Reported measurements

- Mn(CrS2)2 (Fd-3m, for the net magnetisation, at 5 K, by magnetisation measurements, on a single crystal): direction of the moments (lab-measured) along [001]